Calculations on GeSiC in Imm2 (uniaxial [100] strain of +3%) with GFN1-xTB (tight binding) yield a softest optical mode frequency at q = 0 (negative if unstable) of 100.6 1/cm.
Calculations on the scandium zirconium germanide ScZr2Ge6 in P6/mmm with DFT (PBEsol) yield a softest optical mode frequency at q = 0 (negative if unstable) of -93.91 1/cm.
Calculations on CaAgSeBr in R-3m (constrained to the CaAgSeI lattice) with r2SCAN+D3(BJ) yield a softest optical mode frequency at q = 0 (negative if unstable) of 31.23 1/cm.
Calculations on In3Ga3As2Sb4 in Pmm2 with DFT (PBEsol) yield a softest optical mode frequency at q = 0 (negative if unstable) of 30.70 1/cm, a direction-averaged lattice contribution to the thermal conductivity at 300 K of 6.962 W/mK and an average κL at 300 K (isotopically pure) of 7.002 W/mK.
With DFT (PBEsol), we obtain for the silver gold selenide Ag3AuSe2 in R-3c a softest optical mode frequency at q = 0 (negative if unstable) of -40.65 1/cm.
Calculations on SnTeS4 in C2/m with rVV10 yield a softest optical mode frequency at q = 0 (negative if unstable) of 47.07 1/cm.
Calculations on K2GaH5 in P4/mmm with r2SCAN meta-GGA yield a softest optical mode frequency at q = 0 (negative if unstable) of 74.13 1/cm.
With HSE06 hybrid DFT, we obtain for CaZnSi in P63/mmc a softest optical mode frequency at q = 0 (negative if unstable) of 95.20 1/cm.
Calculations on α-cadmium diphosphide (-1.2% (001) biaxial strain) with DFT (PBEsol) yield a softest optical mode frequency at q = 0 (negative if unstable) of 56.13 1/cm.
Calculations on CsAuZnSe2 in Cmme (+3.38% shear strain between [001] and [100]) with DFT (PBEsol) yield a softest optical mode frequency at q = 0 (negative if unstable) of 38.32 1/cm, an average high-frequency dielectric constant of 6.293 and a directionally averaged long-wavelength refractive index of 2.509.
Calculations on Nb5V in Cmmm with r2SCAN meta-GGA yield a softest optical mode frequency at q = 0 (negative if unstable) of 118.4 1/cm.
Calculations on SrLaAuSTe2 in Cmcm (+1.6% equibiaxial strain in (001), other strain components zero) with r2SCAN meta-GGA yield a softest optical mode frequency at q = 0 (negative if unstable) of -39.59 1/cm.
With PET-MAD-S 1.6+D3(BJ) (machine-learned potential), we obtain for tin disulfide (SnS2) in R-3m a softest optical mode frequency at q = 0 (negative if unstable) of 24.30 1/cm.
Calculations on the V-Mo compound V3Mo2 in R-3m with DFT (PBEsol) yield a softest optical mode frequency at q = 0 (negative if unstable) of 207.5 1/cm.
Calculations on BaRh2GaAs in I4mm (+1% biaxial strain in the (100) plane) with r2SCAN meta-GGA yield a softest optical mode frequency at q = 0 (negative if unstable) of 85.09 1/cm.
With r2SCAN meta-GGA, we obtain for Li2Ag2TiS4 in C222 a softest optical mode frequency at q = 0 (negative if unstable) of -155.7 1/cm, an average high-frequency dielectric constant of 4.492 and a directionally averaged long-wavelength refractive index of 2.119.
Calculations on Cs3RbTe2 in P-4m2 (+1.5% biaxial strain in the (001) plane) with vdW-DF3-opt1 yield a softest optical mode frequency at q = 0 (negative if unstable) of 37.15 1/cm.
With MACE-MPA-0 (machine-learned potential), we obtain for the titanium thallium nitride Ti2TlN in R3m a softest optical mode frequency at q = 0 (negative if unstable) of 68.09 1/cm.
Calculations on Cs2BaCl2Br2 in I4/mmm with DFT (PBEsol) (remark: doubtful) yield a softest optical mode frequency at q = 0 (negative if unstable) of -25.43 1/cm.
Calculations on the Ba-Mg-Al compound BaMg6Al2 in P4/mmm with DFT (PBEsol) yield a softest optical mode frequency at q = 0 (negative if unstable) of 95.40 1/cm, a basal-plane ρe-ph at 300 K of 13.96 uOhm cm, a c-axis electron-phonon resistivity at 300 K of 13.70 uOhm cm, an electron-phonon mass enhancement parameter λ of 0.303 and a mean free path of electrons at 300 K of 12.74 nm.
With EAM (force field), we obtain for the Co-Ag compound Co2Ag in I4/mmm a softest optical mode frequency at q = 0 (negative if unstable) of 124.0 1/cm.
With HSE06 hybrid DFT, we obtain for the cadmium zinc oxide CdZn3O4 in R3m a softest optical mode frequency at q = 0 (negative if unstable) of 46.90 1/cm.
Calculations on ZrVSi2O7 in C2 with CHGNet 0.3.0 (machine-learned potential) yield a softest optical mode frequency at q = 0 (negative if unstable) of 105.4 1/cm.
Calculations on the palladium niobium oxide Pd3Nb2O8 in P-1 with r2SCAN meta-GGA yield a softest optical mode frequency at q = 0 (negative if unstable) of 103.4 1/cm.
With SevenNet-0 (machine-learned potential), we obtain for Pb2SnSe2Te in P-3m1 (+4.5% equibiaxial strain in (10-10), other strain components zero) a softest optical mode frequency at q = 0 (negative if unstable) of -64.95 1/cm.
Calculations on HfAu2 in P6/mmm (on the lattice of HfCu2) with DFT (PBEsol) yield a softest optical mode frequency at q = 0 (negative if unstable) of -43.67 1/cm.
Calculations on the lanthanum tin telluride La2Sn2Te in R-3m with DFT (PBEsol) yield a softest optical mode frequency at q = 0 (negative if unstable) of 80.95 1/cm.
Calculations on Au4Ag3 in I4/mmm with SevenNet-l3i5 (machine-learned potential) yield a softest optical mode frequency at q = 0 (negative if unstable) of 25.42 1/cm.
With HSE06 hybrid DFT, we obtain for A15 V3Ir in Pm-3n (+3% strain along [001], no Poisson relaxation) a softest optical mode frequency at q = 0 (negative if unstable) of 139.9 1/cm.
With SOGGA, we obtain for rutile germanium dioxide in P42/mnm ([001], [100] shear strain component = +5.4%) a softest optical mode frequency at q = 0 (negative if unstable) of 146.2 1/cm, an average high-frequency dielectric constant of 4.398 and a directionally averaged long-wavelength refractive index of 2.097. Experiment gives unstrained GeO2 (P42/mnm) an electronic permittivity of 4.1 (in the basal plane). Experiment gives unstrained GeO2 (tetragonal, rutile, P42/mnm) a refractive index of 2.05.
With DFT (PBEsol), we obtain for TiCuIn in P63mc (on the lattice of HfCuIn) a softest optical mode frequency at q = 0 (negative if unstable) of 80.55 1/cm.
With PET-OMAD-S (machine-learned potential), we obtain for the Au-Zn-Al compound Au5Zn2Al2 in C2/m a softest optical mode frequency at q = 0 (negative if unstable) of 31.33 1/cm.